When a self-trapped electron in MgCd7Te8 (F-43m) is calculated with r²SCAN+rVV10 (remark: no self-trapped carrier was found), the trapping energy E_trap is 0.00 eV.
We ran r2SCAN on cubic NbPtGa (F4̄3m) and found that its rigidity modulus is 74.4 GPa, its Young modulus is 196 GPa, its Poisson coefficient is 0.32, its crystal density is 10.9 g/cm3, its B is 182 GPa and its universal anisotropic index is 0.46.
When the Ge/Si₀.₂₅Ge₀.₆₅₆₂₅Sn₀.₀₉₃₇₅ heterojunction, pseudomorphic on Ge(001) is calculated with HSE06 + spin-orbit coupling, the CBO (Si₀.₂₅Ge₀.₆₅₆₂₅Sn₀.₀₉₃₇₅ − Ge) is 0.048 eV, the VBO (Ge − Si₀.₂₅Ge₀.₆₅₆₂₅Sn₀.₀₉₃₇₅) is 0.027 eV, the calculated energy gap of Ge is 0.716 eV and the calculated energy gap of Si₀.₂₅Ge₀.₆₅₆₂₅Sn₀.₀₉₃₇₅ is 0.791 eV.
When hexagonal CaRu₆P₄ (P6̄m2) is calculated with r2SCAN, the mean atoms-in-molecules (AIM) basin volume for Ca is 11.5 Å³, the mean atoms-in-molecules (AIM) basin volume for Ru is 14.5 Å³ and the mean atoms-in-molecules (AIM) basin volume for P is 13.6 Å³.
When orthorhombic BaMgAg₂Al (F222) (F222-ordered) is calculated with r2SCAN, the crystal density is 5.357 g/cm3, the mean NN distance is 2.859 Å, the cell parameter a is 6.361 Å, the length of lattice vector b is 12.26 Å and the unit cell dimension c is 19.29 Å.
We ran r²SCAN with HSE06 band edges on substitutional Zr on the Sm site (Zr_Sm) in orthorhombic RbSmMo₂O₈ (Pbcn) (defect formation energy minimized over growth conditions) (remark: further charges may be stable) and found that its formation energy (EF = Eg/2) is -0.38 eV.
We ran SevenNet-0 (machine-learned potential) on monoclinic In₈N₂AsP₃Sb₂ (C2) and found that its arithmetic mean of the Voigt and Reuss shear moduli is 14.38 GPa, its Hill-averaged Young's modulus is 39.64 GPa, its Hill-averaged Poisson ratio is 0.378, its empirically predicted hardness HV is 2.172 GPa, its longitudinal sound speed in the polycrystalline material is 3.683 km/s and its polycrystalline shear wave velocity is 1.632 km/s.
When delta′-niobium nitride (uniaxial [0001] strain of -1.6%) is calculated with PBEsol, the mean density of states in a window of roughly ±0.2 eV centred on EF is 0.212 states/eV per atom, the average band velocity magnitude at EF is 5.013 10⁵ m/s, the isotropically averaged Drude plasma energy is 3.742 eV, the bare in-plane plasma frequency ωp,ab is 3.473 eV, the intraband plasma frequency ωp (E ∥ c) is 4.229 eV and the ρ0λ averaged over transport directions is 18.80 10⁻¹⁶ Ω m². Measurements on NbN (Fm-3m) find a plasma energy of 9.15 eV (film, Drude-Lorentz fit to a published dielectric function), a plasma energy of 7.17 eV (film, 295 K, Drude-Lorentz fit to published optical spectra) and a plasma energy of 10.6 eV (film, ellipsometry).